## orthorhombic Ru2Zn3Sn2 [Pnma, no. 62]
r2SCAN results
volume per atom: 17 Å³ per atom
experiment: volume 16.77 Å³/atom (293 K, diffraction)

## monoclinic Ti8Mn13Al3 [C2/m, no. 12]
r2SCAN results
volume per atom: 14 Å³ per atom

## monoclinic Sr3Au3Sn8 [C2/m, no. 12]
r2SCAN results
volume per atom: 27 Å³ per atom

## orthorhombic Mg2Ga6Al [Amm2, no. 38]
r2SCAN results
volume per atom: 18 Å³ per atom

## Ca4BiSbI2 [P2/m]
r2SCAN+rVV10 results
volume per atom: 35 Å³ per atom

## monoclinic SrRh2As2 [P21/c, no. 14]
r2SCAN results
volume per atom: 20 Å³ per atom

## chalcopyrite ZnSnP2 [I-42d, no. 122]
PBE results
volume per atom: 23 Å³ per atom

## CaScSb [P4/nmm]
r2SCAN+rVV10 results
volume per atom: 27 Å³ per atom

## BaCu2Si [R3m]
r2SCAN results
volume per atom: 22 Å³ per atom

## monoclinic CrNi5C2N2 [Cm, no. 8], pressure: 1.5 GPa
r2SCAN results
volume per atom: 9 Å³ per atom

## trigonal NbNF2 [P-3m1, no. 164]
r2SCAN+rVV10 results
volume per atom: 12 Å³ per atom

## orthorhombic TaW3Mo4 [Pmm2, no. 25]
HSEsol results
volume per atom: 16 Å³ per atom